At the r2SCAN level, Ra$_2$AcRuO$_6$ (C2/m, #12) shows a net moment of 0.00 μB per atom.

According to r²SCAN+rVV10, ilmenite TiNiO$_3$ (remark: not the ground state) has a largest spin moment on one atom of 1.653 μB. As measured, it has an ordered moment of 2.25 μB (powder, for Ni, neutron diffraction).

At the r2SCAN level, Sr2PbZrO6 (P21/c) (at 300 K) shows a lattice thermal conductivity within one 100 nm grain (a) of 2.8 W/(m K), a lattice thermal conductivity within one 100 nm grain (b) of 2.6 W/(m K) and a lattice thermal conductivity within one 100 nm grain (c) of 2.8 W/(m K).

According to PET-OMat-S (machine-learned potential), AuAg$_2$In (I$\bar{4}$m2, #119) has an energy of formation of -0.11 eV per atom.

At the r²SCAN+rVV10 level, the (1 0 0) olivine-type Ca$_2$GeS$_4$ surface (Ca-terminated, with 2 S beneath, from the bulk band edges) shows a surface electron affinity of 3.92 eV.

At the PBEsol level, Sb$_2$O$_3$ (Fdd2, #43) shows a lowest optical phonon at the zone centre (negative if imaginary) of 27.75 cm⁻¹, a mean electronic relative permittivity of 3.582 and a long-wavelength refractive index (mean over directions) of 1.893. Measurements on Sb2O3 (valentinite) find a refractive index of 2.35 (biaxial crystal).

At the r2SCAN level, beta-VO(PO$_4$) (remark: without LO-TO splitting) shows a top optical phonon of 1167 cm⁻¹.

According to r2SCAN, CaMg$_2$Ir (Pnma, #62) has a plasma frequency of 3.26 eV, a rms Fermi velocity of 4.62 ×10⁵ m/s, a resistivity times mean free path of 22.6 ×10⁻¹⁶ Ω m², a lowest plasma frequency of 3.01 eV, a highest plasma frequency of 3.69 eV and a resistivity times mean free path along best axis of 18.9 ×10⁻¹⁶ Ω m².

At the HSE06+D3 level, ZnAt$_2$ (P$\bar{3}$m1, #164) shows a lattice constant a of 4.163 Å, a lattice constant c of 7.084 Å, a density of 7.579 g/cm³, a mean distance to the nearest neighbour of 2.934 Å and a mean distance from Zn to its 6 nearest neighbours of 2.934 Å.

According to r²SCAN+rVV10, Li$_3$GdI$_2$Br$_4$ (C2, #5) has an effective density of valence states at 300 K of 2.9e+19 per cm³, a distance to the next valence band of its spin of 0.33 eV and a distance to the valence top of the other spin of 0.04 eV.

At the r²SCAN + spin-orbit coupling level, CoMnTe (Cmcm, #63) shows a magnetic anisotropy constant of 3.10 MJ/m³.

According to HSE06+D3(BJ), IrTeBr (C2/m, #12) has a calculated smallest direct gap of 1.511 eV.

According to r2SCAN, Zr$_3$PbC$_2$ (P6$_3$/mmc, #194) (no spin) has a shear modulus of 95.8 GPa and a Young's modulus of 236 GPa.

At the r²SCAN+rVV10 level, KTaO$_3$(100) [Pm$\bar{3}$m] on a Cu$_2$HgGeS$_4$(001) [I$\bar{4}$2m] substrate shows a work of separation of 0.568 J/m², a shortest distance across of 1.98 Å and an interface dipole of -2.62 eV.

According to r2SCAN, Y$_4$Ni$_2$InGe$_4$ (C2/m, #12) has an elastic constant (C46) of 6.1 GPa.

At the PET-OMat-S (machine-learned potential) level, the (0 1 0) Mg$_3$LaY$_2$Ir$_3$ surface (Amm2, #38) (12.5 Å film) shows a surface energy of 1.11 J/m².